formula  space group  case  theory  remark  result  observed
Sc<sub>2</sub>PSe  Pmmn  -0.75% (001) biaxial strain  HSE12  -  computed band gap 0.0 eV  -
K<sub>2</sub>AgRuBr<sub>6</sub>  R-3m  99Ru Mössbauer spectroscopy  r2SCAN+rVV10  -  mean isomer shift against Ru metal -0.75 mm/s  -
Ag<sub>5</sub>Pb<sub>2</sub>O<sub>6</sub>  P-31m  -  DFT-r2SCAN  -  volume 15 Å³/atom  volume = 15.13 Å³/atom (diffraction)
Sr2ZnSi2O7  P-421m  N on O's site, site 2c at 0 0.5 0.84  DD-RSH-CAM  -  transition level above valence band (0/-1) 3.87 eV; transition level below conduction band (0/-1) 4.30 eV  -
AgH<sub>4</sub>WNS<sub>4</sub>  I-4  -  DFT (LDA)  -  energy of formation -0.5 eV/atom  -
CaNbVO6  P-31c  -  DFT-r2SCAN  -  shear modulus 51.3 GPa; Young's modulus 134 GPa; Poisson ratio 0.31; density 4.14 g/cm³; hydrostatic bulk modulus 103 GPa; universal anisotropy index 1.4  -
CaMg<sub>2</sub>Sb<sub>2</sub>  P-3m1  CB electrons  r2SCAN + SOC  The undoped crystal's own electrons and holes change the coefficient by 10 μV/K or more up to 10¹⁸ per cm³ at 900 K, and the second set's often at heavier doping and lower temperature too. Those values hang on the gap, and on giving electrons and holes the same relaxation time. r2SCAN usually makes a gap too narrow. HSE06 gives these bands a gap of 1.14 eV  Seebeck coefficient at 900 K (doping 1e+18 per cm³) -635 μV/K; Seebeck coefficient at 900 K (doping 1e+19 per cm³) -459 μV/K; Seebeck coefficient at 900 K (doping 1e+20 per cm³) -265 μV/K; Seebeck coefficient at 900 K (doping 1e+21 per cm³) -96 μV/K  -
pyrochlore yttrium dititanate  -  -  revPBE+D3  -  elastic constant C33 339 GPa; elastic constant C44 97.9 GPa; elastic constant C66 97.9 GPa  C44 = 97.18 GPa (single crystal, resonant ultrasound spectroscopy)
NaAg<sub>2</sub>SbCl<sub>8</sub>  P-1  -  r2SCAN+rVV10  -  field gradient Vzz (Sb) 2.49 ×10²¹ V/m²; field gradient's asymmetry (Sb) 0.93; quadrupole coupling size (Sb) 32.7 MHz; highest NQR line (Sb) 8.75 MHz  -
AgCu2In5  Cm  -0.8% biaxial strain in the (001) plane  DFT (LDA)  doubtful: the k-mesh, or the interpolation on it, may be too coarse  density of states within about 0.2 eV of the Fermi level 0.336 states/eV per atom  -
Ba<sub>2</sub>Nb<sub>2</sub>O<sub>7</sub>  C2/m  -  an estimate of Ce³⁺'s light (r2SCAN+U ΔSCF and a learned potential's force constants, scaled to measurement)  -  estimated energy of Ce³⁺'s 5d-4f emission 3.04 eV  -
strontianite (strontium carbonate)  Pnma  V<sub>O</sub>, Wyckoff 8d, x = 0.09, y = 0.03, z = 0.82  r2SCAN with HSE06 band edges  -  zero phonon line (electron capture at charge +1) 3.97 eV; relaxation energy (electron capture at charge +1) 1.80 eV; mean phonon energy (electron capture at charge +1) 104 meV; classical barrier to nonradiative capture (electron capture at charge +1) 0.65 eV; emission peak if radiative (electron capture at charge +1) 2.17 eV; emission width at 300 K (electron capture at charge +1) 1.04 eV  -
HfTaTeSSe<sub>2</sub>  Pm  periodic 1/1 multilayer  DFT (LDA)  -  density of states within about 0.4 eV of the Fermi level 0.456 states/eV per atom  -
Na<sub>6</sub>LaSb<sub>3</sub>  R-3m  temperature: 300  Boltzmann equation in r2SCAN  -  mean lattice thermal conductivity at 300 K by the Boltzmann equation in r2SCAN 0.80 W/(m K); lattice thermal conductivity in its worst direction at 300 K by the Boltzmann equation in r2SCAN 0.69 W/(m K); ratio of the best direction's lattice thermal conductivity to the worst's at 300 K by the Boltzmann equation in r2SCAN 1.23; mean width of the phonons, as a share of their frequency, at 300 K by the Boltzmann equation in r2SCAN 6.50 %; share of the lattice thermal conductivity that is tunnelling between modes at 300 K by the Boltzmann equation in r2SCAN 35.00 %  -
film of a-Si<sub>0.9</sub>Mg<sub>0.1</sub>O<sub>1.16</sub>N<sub>0.5</sub> on GaN  -  -  r2SCAN with hybrid band edges  a learned potential made the glass  hole barrier 0.461 eV  -
β-tellurium(VI) oxide  -  -  DFT-r2SCAN  -  bulk modulus 112 GPa  -